Bulk modulus: calculated and measured

Er2Sn2O7 (Fd-3m). Measurements give 193 GPa (polycrystal, ultrasonic resonance) and 193.5 GPa (powder, ultrasonic resonance). Calculations give 193 GPa with DFT (r2SCAN).

C40 VSi2 (P6422). Experiment gives 167.2 GPa (single crystal, Hill average of measured single-crystal elastic constants). Calculations give 174.8 GPa with DFT (PBE), 224.8 GPa with MACE-MPA-0 (machine-learned potential), 193.1 GPa with DFT-LDA, 172.3 GPa with PET-OMat-S (machine-learned potential), 188 GPa with DFT (r2SCAN), 191 GPa with r2SCAN+rVV10 and 188 GPa with DFT (PBEsol).

vacancy-ordered double perovskite Rb2SnBr6 (Fm-3m). In the lab it is 13.3 GPa (Brillouin scattering / ultrasonics). Calculations give 12.83 GPa with DFT (PBEsol), 9.38 GPa with DFT (PBE), 13 GPa with DFT (r2SCAN), 17 GPa with r2SCAN+rVV10, 8.91 GPa with MACE-MPA-0 (machine-learned potential) and 14.76 GPa with PET-OMat-S+D3(BJ) (machine-learned potential).

YB2C2 (P4/mbm). Measurements give 116 GPa (polycrystal). Calculations give 185 GPa with DFT (r2SCAN), 177.8 GPa with PET-MAD-S 1.6 (machine-learned potential), 184.6 GPa with PET-OMAD-S (machine-learned potential), 188 GPa with r2SCAN+rVV10 and 186 GPa with DFT (PBEsol).

Fe (Im-3m). Measurements give 160 GPa (approximate), 168 GPa (bcc) and 167 GPa (α (bcc), 300 K). Calculations give 248.1 GPa with DFT-LDA, 217.6 GPa with DFT (PBEsol) and 173.1 GPa with DFT (PBE).

In2S3 (I41/amd). Measurements give 57 GPa (powder, 300 K, synchrotron X-ray diffraction in a diamond anvil cell) and 63 GPa (powder, high-pressure X-ray diffraction). Calculations give 57 GPa with DFT (r2SCAN) and 60 GPa with r2SCAN+rVV10.

Na3As (P63/mmc). In the lab it is 24.5 GPa (α). Calculations give 23.6 GPa with DFT (PBEsol), 26.72 GPa with DFT-LDA, 22.66 GPa with DFT (PBE), 20.83 GPa with PET-OMat-S (machine-learned potential), 17.85 GPa with CHGNet 0.3.0 (machine-learned potential), 22.52 GPa with PET-OMAD-S (machine-learned potential), 24.8 GPa with DFT (r2SCAN) and 26 GPa with r2SCAN+rVV10.

ZrSiSe (P4/nmm). Experiment gives 80 GPa (tetragonal P4/nmm, 298 K, Birch-Murnaghan fit, B0' = 16, high-pressure synchrotron XRD). Calculations give 118 GPa with DFT (PBEsol), 80 GPa with DFT (r2SCAN), 120 GPa with PBE+D3(BJ), 77.88 GPa with DFT (PBE), 129.8 GPa with MACE-MPA-0+D3(BJ) (machine-learned potential), 92.47 GPa with PET-MAD-S 1.6 (machine-learned potential), 107 GPa with r2SCAN+rVV10 and 129.5 GPa with DFT-LDA.

MgSO4 (Cmcm). In the lab it is 64.11 GPa (neutron powder diffraction to 6.4 GPa at room temperature). Calculations give 73.25 GPa with DFT (PBEsol), 69.82 GPa with PET-OMAD-S (machine-learned potential), 84.26 GPa with DFT-LDA, 81 GPa with r2SCAN+U+rVV10, 77 GPa with DFT (r2SCAN), 81 GPa with r2SCAN+rVV10 and 65 GPa with DFT (PBE).

B27 FeB. Measurements give 248 GPa (powder, X-ray diffraction in a diamond anvil cell to 24 GPa). Calculations give 166 GPa with hybrid DFT (HSE06), 171 GPa with PBE0, 237 GPa with DFT (r2SCAN), 296 GPa with rev-vdW-DF2, 296 GPa with optB86b-vdW, 342 GPa with DFT-LDA, 304 GPa with vdW-DF-cx and 321 GPa with AM05.

Cs2SnBr6 (Fm-3m). In the lab it is 11 GPa (powder, synchrotron X-ray diffraction to 20 GPa). Calculations give 11.02 GPa with PET-MAD-S 1.6 (machine-learned potential), 7.75 GPa with DFT (PBE) and 18.88 GPa with DFT-LDA.

γ-CuI. In the lab it is 35.5 GPa and 36.6 GPa (powder, high-pressure neutron diffraction). Calculations give 36.6 GPa with hybrid DFT (HSE06), 44 GPa with DFT (r2SCAN), 30.3 GPa with BLYP, 44.6 GPa with r2SCAN+rVV10, Reuss's bound at 300 K, 38.5 GPa with LAK, 43 GPa with the RPA on the bulk modulus (on r2SCAN's orbitals), 32.9 GPa with revPBE and 38.46 GPa with DFT (PBE).

rock-salt CeS. In the lab it is 82 GPa (powder, isothermal, static compression). Calculations give 85.85 GPa with DFT (PBE), 74.4 GPa with SCAN, 96.3 GPa with revPBE+D3, 100.2 GPa with DFT (PBEsol), 75.2 GPa with DFT (r2SCAN), 77.4 GPa with r2SCAN+D3, 70.1 GPa with PET-OMat, Reuss's bound at 300 K, on a structure that the potential relaxed and DFT didn't and 99.18 GPa with hybrid DFT (HSE06).

C15 HfV2 (Fd-3m). In the lab it is 117 GPa (sound velocity). Calculations give 155 GPa with vdW-DF-cx, 155 GPa with PBE+D3, 169 GPa with DFT-LDA, 156 GPa with DFT (PBEsol), 124 GPa with PBE0, 122 GPa with r2SCAN+rVV10, 154 GPa with AM05 and 131 GPa with HSEsol.

MoS2 (P63/mmc). In the lab it is 53.4 GPa. Calculations give 42 GPa with DFT (r2SCAN) and 61 GPa with DFT-LDA.

Li2SO4·H2O (P21). In the lab it is 31.3 GPa (single crystal, 298 K, Reuss value from measured single-crystal elastic constants) and 25.4 GPa (single crystal, 298 K, Reuss value from measured single-crystal elastic constants). Calculations give 30.7 GPa with DFT (r2SCAN).